{"compound": "c-BAs", "method": "DFT (LDA)", "theoretical energy band gap [eV]": 1.23, "measured": "band gap 1.82 eV (zincblende)"}
{"compound": "cubic GdPd2Hg", "space_group": "Fm-3m", "method": "DFT-r2SCAN", "theoretical energy band gap [eV]": 0.00}
{"compound": "defect chalcopyrite ZnGa2Se4", "space_group": "I-4", "system": "+3% biaxial strain in the (001) plane, other dimensions held", "method": "DFT-PBE", "theoretical energy band gap [eV]": 1.20, "measured": "unstrained ZnGa2Se4 (defect chalcopyrite, I-4): band gap 2.2 eV (298 K, approximate)"}
{"compound": "rhombohedral BaZr(BO3)2", "space_group": "R-3", "method": "DFT-HSE06", "theoretical energy band gap [eV]": 6.16}
{"compound": "RuSe2", "space_group": "Pnnm", "system": "on the lattice of FeSe2", "method": "DFT-PBE", "theoretical energy band gap [eV]": 0.61, "measured": "unstrained RuSe2 (Pa-3): band gap 0.9 eV"}
{"compound": "monoclinic YGaAlN3", "space_group": "Cc", "method": "HSE06@PBE", "theoretical energy band gap [eV]": 3.76}
{"compound": "tetragonal TaSCl3", "space_group": "P-42_1m", "method": "DFT-HSE06", "theoretical energy band gap [eV]": 3.29}
{"compound": "cubic KAu", "space_group": "Pm-3m", "method": "DFT-r2SCAN", "theoretical energy band gap [eV]": 0.00}
{"compound": "3C-SiC", "space_group": "F-43m", "method": "DFT-r2SCAN", "theoretical energy band gap [eV]": 1.75, "measured": "band gap 2.2 eV (3C, bulk)"}
{"compound": "hexagonal Li2PdPt", "space_group": "P-6m2", "method": "r2SCAN+rVV10", "theoretical energy band gap [eV]": 0.00}
{"compound": "monoclinic CsLi3S2", "space_group": "C2/m", "method": "DFT-HSE06", "theoretical energy band gap [eV]": 4.30}
{"compound": "monoclinic In3AlN4", "space_group": "Pm", "method": "PBE0@PBE", "theoretical energy band gap [eV]": 2.00}
{"compound": "collinsite (Ca2Mg(PO4)2·2H2O)", "method": "DFT-HSE06", "theoretical energy band gap [eV]": 7.40}
{"compound": "cubic KCaF3", "method": "MS2", "theoretical energy band gap [eV]": 6.67, "measured": "KCaF3 (Pnma): band gap 10.86 eV"}
{"compound": "triclinic LuWO4", "space_group": "P-1", "method": "DFT-HSE06", "theoretical energy band gap [eV]": 1.98}
{"compound": "tetragonal WSeBr4", "space_group": "I4", "method": "GW (G0W0 from r2SCAN)", "theoretical energy band gap [eV]": 2.55}
{"compound": "monoclinic Be2Ga2Te5", "space_group": "C2", "method": "DFT-HSE06", "theoretical energy band gap [eV]": 1.92}
{"compound": "orthorhombic NiSi3P4", "space_group": "Fmm2", "method": "DFT-PBE", "theoretical energy band gap [eV]": 0.00}
{"compound": "rhombohedral Ba3Mg2Sb2Te2", "space_group": "R-3m", "method": "r2SCAN+rVV10", "theoretical energy band gap [eV]": 1.32}
{"compound": "hexagonal Hf2InB", "space_group": "P6_3/mmc", "method": "DFT-r2SCAN", "theoretical energy band gap [eV]": 0.00}
{"compound": "orthorhombic LiPbCuO4", "space_group": "Imma", "method": "DFT-r2SCAN", "theoretical energy band gap [eV]": 0.51}
{"compound": "rhombohedral Bi2Te3", "space_group": "R-3m", "system": "two-dimensional crystal, thickness of 2 layers", "method": "PBE+D3(BJ)", "theoretical energy band gap [eV]": 0.56, "measured": "Bi2Te3 (rhombohedral tetradymite, R-3m): band gap 0.14 eV (film, 10 layers, 300 K, ARPES)"}
{"compound": "rhombohedral Li5Zr2", "space_group": "R-3m", "method": "DFT-r2SCAN", "theoretical energy band gap [eV]": 0.00}
{"compound": "tetragonal TiTa2VC4", "space_group": "P4/mmm", "method": "SCAN", "theoretical energy band gap [eV]": 0.00}